First-principles data

At the HSE level, ScTaO4 (Cmmm) shows a volume of 11.8 A^3/atom.
According to r²SCAN, TaB6 (P-3m1, #164) has a volume of 8.0 A^3/atom.
According to r²SCAN, Ni7Au (Fm-3m, #225) has a volume of 11.5 A^3/atom.
At the GGA-PBEsol level, CuGaO2 (C2, #5) (C2 ordered phase) shows a volume of 11.4 A^3/atom. In experiments on CuGaO2 (R-3m), the volume is 11.32 Å³/atom (diffraction).